The first ionization energy is 5.99 eV for aluminum, 8.15 eV for silicon, 10.49 eV for phosphorus and 10.36 eV for sulfur.